Crystal & Symmetry & System & Theory & Cell volume per atom [Å^3/atom] & observed \\
\hline
Cu$_{3}$Se$_{2}$S & No. 63 & - & r2SCAN+rVV10 & 18.2 & - \\
ZnAgLuTe$_{3}$ & No. 160 & - & r2SCAN+rVV10 & 29.6 & - \\
Al$_{2}$RuNi$_{3}$Ce$_{2}$ & No. 156 & - & r2SCAN meta-GGA & 17.0 & - \\
Ba2Mg & I4/mmm & - & r2SCAN meta-GGA & 50.6 & - \\
B3 zinc oxide & - & (001) biaxial strain, ε = -1% & PET-OMAD-S+D3(BJ) (machine-learned potential) & 11.5 & unstrained ZnO (P63mc): volume 11.80 Å³/atom (diffraction) \\
LiNbO$_{2}$ (lithium niobite) & No. 194 & under 4 GPa & DFT (PBEsol) & 9.2 & LiNbO2 (P63/mmc) at ambient pressure: volume 9.66 Å³/atom (diffraction) \\
diamond-cubic Ge & Fd-3m & - & GFN1-xTB (tight binding) & 24.4 & volume 22.64 Å³/atom (298 K, diffraction) \\
SrZnGe & P63/mmc & - & r2SCAN meta-GGA & 24.4 & - \\
BiRbS$_{2}$ & No. 166 & - & r2SCAN meta-GGA & 28.8 & - \\
IrRhO$_{4}$ & No. 14 & - & r2SCAN meta-GGA & 10.5 & - \\
MoNb$_{2}$Si$_{2}$ & No. 127 & - & r2SCAN meta-GGA & 15.3 & - \\
AlB2-type hafnium diboride & - & under 5 GPa & r2SCAN meta-GGA & 9.7 & HfB2 (P6/mmm) at ambient pressure: volume 9.90 Å³/atom (diffraction) \\
Ag2TaNbO6 & R3 & - & DFT (PBEsol) & 12.0 & - \\
ThLi$_{2}$N$_{2}$ & No. 147 & - & r2SCAN+rVV10 & 12.9 & volume 13.11 Å³/atom (diffraction) \\
LuTlTe$_{2}$ & No. 166 & - & r2SCAN+rVV10 & 33.2 & - \\
Al2SbAs & P-4m2 & - & LAK & 27.0 & - \\